Simulation summary

BiCuSrSe3 in P21/m was studied in PET-OMAD-S+D3(BJ) (machine-learned potential), where its frequency of the lowest Γ-point optical mode (negative values denote imaginary frequencies) equals 35.14 cm⁻¹, its average κ_L at 300 K equals 1.454 W m⁻¹ K⁻¹ and its mean phonon thermal conductivity κ_ph at 300 K, excluding phonon-isotope scattering equals 1.459 W m⁻¹ K⁻¹.

Within r2SCAN+rVV10, orthorhombic BaCl2 in Pnma is found to have a mean atomic volume of 29 Å³ per atom. Experimentally, BaCl2 (Pnma) has a volume of 29.24 Å³/atom (diffraction).

Within a switching path (energies and Berry phases in r2SCAN), Bi2MoO6 in Pca21 is found to have an intrinsic coercive field of 12.5 MV/cm.

Within revPBE, layered perovskite Nb2Sr2O7 in Cmc21 is found to have an E_form of -2.8 eV/atom.

Hg4STe3 in P-43m (-1.5% biaxial strain in the (001) plane) was studied in SOGGA11-X, where its theoretical bandgap energy equals 1.3 eV.

Within r²SCAN, NiO in Fm-3m (opposite spins on successive (111) layers) is found to have a total magnetic moment per atom of 0.0 μ_B/atom.

Pb2MnWO6 in Fm-3m was studied in r2SCAN+U shifted to the HSE06 gap, where its static refractive index n(0) equals 2.47, its electronic dielectric constant equals 6.09, its n(589 nm) equals 2.59, its direct optical absorption onset E_onset at 1 μm⁻¹ equals 2.75 eV, its theoretical onset–gap separation (E_onset − E_gap) equals 0.26 eV and its direct optical absorption onset E_onset at 10 μm⁻¹ equals 4.19 eV.

Bi2Pd4Ba in I4/mcm was studied in r²SCAN, where its L* equals 71, its redness (a*) equals 3, its CIE 1976 b* coordinate equals -1 and its C* (CIELAB color) equals 3.

Within r2SCAN+rVV10, AgBaAsS4 in I-4 is found to have a volumetric mass density of 3.65 g/cc.

Within r²SCAN, ZnP in P-1 is found to have an average Zn Bader charge of 0.64 e and an average P Bader charge of -0.64 e.

Interstitial O in CuAsO4 in C2/m (assuming phase equilibrium with the bulk decomposition products) was studied in r2SCAN+rVV10 with HSE06 band edges, where its formation energy at the VBM for charge state +2 equals 0.43 eV, its formation energy at the VBM for charge state +1 equals 0.29 eV, its formation energy at the VBM for charge state 0 equals 1.64 eV and its formation energy at the VBM for charge state -1 equals 3.81 eV.

Chevrel phase Mo6LiSe8 was studied in r²SCAN, where its mean atomic volume equals 21 Å³ per atom.

Sr2CuO2Cl2 in I4/mmm (at 600 K) was studied in r²SCAN, where its median phonon mean free path for heat conduction equals 6.5 nm, its median velocity of the phonons responsible for heat conduction equals 2.8 km/s and its median relaxation time of heat-carrying phonons equals 2.3 ps.

Within r²SCAN, VNb4Ge3 in I4/mcm is found to have a volume dependence of the magnetic moment, ∂ln m/∂ln V of 6.94 and a K of 183 GPa.

FeBi2F8 in C2/m was studied in HSE06, where its largest sphere-integrated Fe moment magnitude equals 3.45 μB.

Br at the C position in MAX-phase GaNb2C (on 1 of 8 sublattice sites) was studied in r²SCAN, where its mean density of states in a window of roughly ±0.4 eV centred on E_F equals 0.443 states/eV per atom.